Simulation summary

Calculations on cubic In₂CuCo [Fm-3m] with PET-OMat-S (machine-learned potential) yield a cell volume per atom of 16.1 Å^3/atom.

With DFT (r2SCAN), we obtain for tetragonal Ga₂BeNb [I4/mmm] a net spin moment of 0.00 μ_B/atom.

Calculations on tetragonal CrZr₂H₆ [I4/mmm] with DFT (r2SCAN) yield a maximum magnetic moment on an individual atom of 2.68 μB, a μ_0M of 0.51 T, an abs(P(E_F)) of 4 % and a lowest energy among non-FM spin configurations, referenced to FM of 23 meV per magnetic atom.

Calculations on rock salt HfC [Fm-3m] (+1% biaxial strain parallel to (001)) with DFT (PBEsol) yield a ρ_ph(300 K) in the ab plane of 14.44 micro-ohm cm, a phonon-limited electrical resistivity ρ_c at 300 K of 13.85 micro-ohm cm, an electron-phonon coupling strength λ of 0.185 and a 300 K electron mean free path of 22.44 nm. In experiments on unstrained HfC (Fm-3m), the resistivity is 37 μΩ cm (295 K, handbook value). In experiments on unstrained HfC (cubic (A1), Fm-3m), the resistivity is 37 μΩ cm.